Computed values

| compound | symmetry | case | functional | remark | result | lab value |
|---|---|---|---|---|---|---|
| RbCrO2 | P63/mmc | - | r²SCAN+rVV10 | - | largest site-resolved magnetic moment 2.47 μ_B; magnetisation μ0M 0.00 T; energy of the lowest non-ferromagnetic order relative to the ferromagnetic state -2 meV per magnetic atom | - |
| ZnNi6MgN2 | No. 225 | - | PBEsol | - | electron-phonon resistivity at 300 K 81.0 micro-ohm cm | - |
| GaBa2Ge3F2 | No. 115 | wavelength: 633, thickness: 10 | PBEsol | - | C* (CIE L*C*h) 6; fraction of incident solar radiation absorbed by a flat surface 55 %; luminous transmittance T_lum at a film thickness of 10 nm 43 %; hyperbolic bandwidth 0.31 eV | - |
| VZrC2 | No. 166 | - | AM05 | - | resistivity–mean free path product in the basal plane 13.40 10⁻¹⁶ Ω m²; bulk resistivity × MFP, c direction 8.788 10⁻¹⁶ Ω m² | - |
| CsCaCo4As4 | P4/mmm | - | r2SCAN | - | calculated density 6.03 g cm⁻³; energy above the convex hull of competing phases 14 meV atom⁻¹; cohesive energy per atom 3.79 eV per atom; N(EF) 0.44 per eV per atom | - |
| Li2O | Fm-3m | +1.2% biaxial strain in the (111) plane | HSE06@PBE | - | calculated energy band gap 6.60 eV | unstrained Li2O (Fm-3m): band gap = 8.0 eV |
| VNbBr2Cl2 | No. 2 | - | r²SCAN+U+rVV10 | - | calculated density 4.38 g cm⁻³; energy above the convex hull of competing phases 119 meV atom⁻¹ | - |
| LiNa6P5O16 | No. 9 | - | r²SCAN+rVV10 | - | atomic volume 13.5 Å³/atom | - |
| hafnium trialuminide | No. 221 | cell parameters taken from HfIr3 | LDA | doubtful | ⟨vF⟩ 8.017 10⁵ m/s | - |
| CoRa2F6 | No. 139 | - | r²SCAN+U | - | formation energy -3.54 eV per atom | - |
| SnCuSc | No. 186 | - | r2SCAN | - | atomic volume 19.1 Å³/atom | - |
| GaLiGe2O6 | No. 146 | - | HSE06 | - | calculated energy band gap 5.01 eV | - |
| AgNaF4 | No. 140 | temperature: 300 | Boltzmann equation in PET-MAD, on a structure that the potential relaxed and DFT didn't | - | average κL at 300 K (MLIP, BTE) 1.81 W/(m K); maximum directional lattice thermal conductivity κ_lat at T = 300 K (BTE with MLIP force constants) 1.84 W/(m K); MLIP-BTE phonon thermal conductivity at 300 K, minimised over all directions 1.75 W/(m K); ratio of largest to smallest principal lattice thermal conductivity at 300 K from the phonon Boltzmann equation with a machine-learnt potential 1.05; mean lattice contribution to the thermal conductivity at 300 K with all elements monoisotopic (Boltzmann equation, machine-learnt potential) 1.81 W/(m K); average fractional linewidth Γ/ω at T = 300 K from the phonon BTE with an ML potential 4.6 % | - |
| barium telluride | No. 221 | - | r²SCAN+rVV10 | - | magnetization M 0.00 μ_B/atom | - |
| EuKPO4 | No. 11 | - | r²SCAN+rVV10 | the magnetic order is undecided | largest site-resolved magnetic moment 6.75 μ_B; magnetisation μ0M 0.75 T; energy of the lowest non-ferromagnetic order relative to the ferromagnetic state 0.0 meV per magnetic atom | - |
| CrScS3 | No. 148 | - | r2SCAN | - | largest site-resolved magnetic moment 2.76 μ_B; magnetisation μ0M 0.37 T; energy of the lowest non-ferromagnetic order relative to the ferromagnetic state 3 meV per magnetic atom | - |
| InNaF4 | No. 143 | - | r2SCAN | - | calculated density 5.32 g cm⁻³; cohesive energy per atom 4.03 eV per atom | - |
| TlI | Fm-3m | (001) surface, 10.7 Å film | HSE06 | - | surface ionization potential (IP) 5.89 eV | TlI (Cmcm): surface ionisation energy = 5.6 eV (photoelectric emission) |
| Rb2SnBr2Cl2 | I4/mmm | - | r²SCAN+rVV10 | - | formation energy -1.65 eV per atom | - |
| NiK3O2 | No. 139 | - | r2SCAN | - | formation energy -1.15 eV per atom | - |
| Mn3Co2NaO8 | No. 12 | - | r2SCAN | - | largest site-resolved magnetic moment 3.19 μ_B; magnetisation μ0M 0.32 T; energy of the lowest non-ferromagnetic order relative to the ferromagnetic state -95 meV per magnetic atom | - |
| NbHfC2 | No. 123 | neutral Nb-on-Hf antisite, relative to the pure elements, supercell of 32 atoms | SevenNet-0 (machine-learned potential) | - | formation enthalpy 1.01 eV | - |
| Pt2GeSi | P4/mmm | - | PBEsol | - | lowest optical phonon frequency at Γ (imaginary shown as negative) -36.70 1/cm | - |
| CoYCsS3 | No. 63 | - | r²SCAN+rVV10 | - | largest site-resolved magnetic moment 2.26 μ_B; magnetisation μ0M 0.00 T; energy of the lowest non-ferromagnetic order relative to the ferromagnetic state -46 meV per magnetic atom | - |